DFT results

SnAlGa5 (P4/mmm, no. 123)
functional: r2SCAN
width of hyperbolic range: 0.00 eV
mean interband ε2 from 800 to 2500 nm: 113

ordered Mg1.5Zn0.5PbS2Se (P1, no. 1), at the lattice parameters of Mg3ZnCd2S4Se2
functional: r2SCAN
remark: doubtful: this method may have relaxed the cell to another structure than the given one
hole mass (harmonic mean over directions): 1.393 m_e

rock-salt MnO (Fm-3m)
functional: r²SCAN+U
energy of formation: -1.97 eV per atom
experimental value: formation enthalpy = -385.2 kJ/mol (powder, tabulated thermochemical value)

Ag (111)/Ge2Sb2Te5 (0001), fit 2
functional: r²SCAN+rVV10
shortest distance across: 2.79 Å
interface dipole: 0.457 eV

Al2CoTi3C (Fd-3m, no. 227)
functional: r2SCAN
field gradient Vzz (C): -0.10 ×10²¹ V/m²
field gradient's asymmetry (C): 0.00

cadmium selenide (P6_3mc, no. 186), antisite selenium on the cadmium sublattice (Se_Cd), at (0, 0, 0), Wyckoff 2a
functional: r²SCAN+rVV10 with HSE06 band edges
remark: further charges may be stable
zero phonon line (electron capture at charge +1): 1.06 eV
relaxation energy (electron capture at charge +1): 0.54 eV
mean phonon energy (electron capture at charge +1): 19 meV
lower bound on the Huang Rhys factor (electron capture at charge +1): 29.3
classical barrier to nonradiative capture (electron capture at charge +1): 0.12 eV
emission peak if radiative (electron capture at charge +1): 0.51 eV

VNaCs2I6 (P-3m1, no. 164)
functional: LAK
density of states within about 0.2 eV of the Fermi level: 0.531 states/eV per atom
spin polarisation near the Fermi level: 99.93 %
largest spin moment on one atom: 2.034 μB

PaCr2SbO8 (I-4m2, no. 119)
functional: HSE06
sizes of the largest moments within atomic spheres (Cr): 1.54 μB

Hf2Ru5SiB2 (P4/mbm)
functional: r2SCAN
elastic constant (C11): 462 GPa
elastic constant (C12): 205 GPa
elastic constant (C13): 151 GPa
elastic constant (C33): 497 GPa
elastic constant (C44): 123 GPa
elastic constant (C66): 167 GPa

SnCdAg2S4 (Pc, no. 7), antisite tin on the cadmium sublattice (Sn_Cd)
functional: HSE06
remark: further charges may be stable
transition level above valence band (+2/0): 0.87 eV
transition level below conduction band (+2/0): 0.72 eV

MgPt2Si (Cmcm)
functional: r2SCAN
nearest neighbours (Pt–Si): 2.42 Å
nearest neighbours (Mg–Si): 2.81 Å

ZrSiO4 (I41/amd), electrons
functional: r²SCAN with spin–orbit coupling
Seebeck coefficient at 900 K (doping 1e+18 per cm³): -866 μV/K
Seebeck coefficient at 900 K (doping 1e+19 per cm³): -668 μV/K
Seebeck coefficient at 900 K (doping 1e+20 per cm³): -470 μV/K
Seebeck coefficient at 900 K (doping 1e+21 per cm³): -270 μV/K

ZnCu2SiTe3S (Cm, no. 8)
functional: Boltzmann equation in r²SCAN
share of the lattice thermal conductivity that is tunnelling between modes at 300 K by the Boltzmann equation in r2SCAN: 1.17 %
ratio of the best direction's lattice thermal conductivity to the worst's at 300 K by the Boltzmann equation in r2SCAN: 1.17
lattice thermal conductivity in its worst direction at 300 K by the Boltzmann equation in r2SCAN: 5.55 W/(m K)
mean width of the phonons, as a share of their frequency, at 300 K by the Boltzmann equation in r2SCAN: 1.68 %
mean lattice thermal conductivity in r2SCAN at 300 K: 6.05 W/(m K)

ordered WSe0.5STe0.5 (Cm, no. 8)
functional: HSE06
remark: doubtful: it includes the strain energy of another functional's geometry
energy of mixing from W2S3Te and W2Se3Te in the Imm2 structure: 7.762 meV/atom

BaZnO2 (P3121), -2% uniaxial strain along [1-100]
functional: Hartree-Fock
energy relative to the unstrained cell: 2.384 meV/atom
uniaxial stress, positive in tension: -2.158 GPa

HfMoGe (Pnma), +1.5% uniaxial strain along [010], other dimensions held
functional: PBEsol
density of states within about 0.4 eV of the Fermi level: 0.467 states/eV per atom
energy relative to the unstrained cell: 2.850 meV/atom
uniaxial stress, positive in tension: 3.576 GPa

LaCo3Ni2 (P6/mmm), compare: mixture
functional: LDA
volume in LDA: 13.28 Å³ per atom
formation energy in LDA: -0.088 eV per atom
largest moment on an atom in LDA: 1.32 μB

Cr2CuCaBa2F14 (C2/c, no. 15)
functional: r²SCAN+U
magnetisation: 0.22 T

copper aluminate spinel
functional: PBEsol
energy of formation: -2.31 eV per atom
experimental value: formation enthalpy = -1823 kJ/mol (298 K)

HfCr2Na2S6 (C2/m, no. 12)
functional: r2SCAN
net moment: 0.00 μB per atom

GaZn4Au (P4/mmm, no. 123), (110) face, 4.8-Å-thick slab
functional: HSE06
remark: doubtful
work function: 4.43 eV

TaHf2Cu6As6 (P-31m, no. 162), +3% (11-20) biaxial strain
functional: r2SCAN
lattice constant a: 6.833 Å
lattice constant c: 6.570 Å
density: 8.820 g/cm³
mean distance to the nearest neighbour: 2.480 Å
shortest distance from As to its first shell of neighbours: 2.416 Å
longest distance from As to its first shell of neighbours: 2.774 Å

Cu3AsSe4 (I-42m), -0.8% uniaxial strain along [001]
functional: PET-OMAD-S (machine-learned potential)
remark: without LO-TO splitting
top optical phonon: 225 cm⁻¹

ZnAuBa (P-6m2, no. 187)
functional: r2SCAN
remark: metallic, and in good metals electrons carry most of the heat
bulk over shear modulus: 4.01
longitudinal sound speed: 2.71 km/s
transverse sound speed: 1.17 km/s
mean sound speed: 1.32 km/s
Debye temperature: 130 K
minimum lattice thermal conductivity: 0.31 W/(m K)

In6AgSr (P4/mmm, no. 123)
functional: r2SCAN
wavelength (dip in reflectance): 560 nm
reflectance (dip in reflectance): 64 %

InFe2MoN (P4/mmm, no. 123)
functional: PBEsol+DMFT
largest lasting moment of a d shell in the paramagnet: 1.738 μB
largest instantaneous moment of a d shell: 2.279 μB

NaLiSn2S4 (Fmm2)
functional: r2SCAN
states at the Fermi level: 0.14 per eV per atom

Ni15Co2Y2 (R-3m, no. 166)
functional: r²SCAN with spin–orbit coupling
orbital moments (spins along c, Co): 0.075 μB
orbital moments (spins along a, Co): 0.078 μB

AlY (Cmcm, no. 63)
functional: r2SCAN
field gradient Vzz (Y): -4.92 ×10²¹ V/m²
field gradient's asymmetry (Y): 0.88

Cd2Zn2TeSe3 (C2)
functional: r²SCAN with spin–orbit coupling
valence split off energy: 0.50 eV
valence spin splitting: 0.00 meV
conduction spin splitting: 0.00 meV

ordered YSc0.5In0.5N2 (P4mm, no. 99), -1% (001) biaxial strain
functional: SCAN
energy relative to the unstrained cell: 2.895 meV/atom
mean in-plane stress, positive in tension: -3.564 GPa

SnNbRu2 (I4/mmm, no. 139)
functional: r2SCAN
elastic constant (C11): 336 GPa
elastic constant (C12): 183 GPa
elastic constant (C13): 182 GPa
elastic constant (C33): 331 GPa
elastic constant (C44): 91.1 GPa
elastic constant (C66): 149 GPa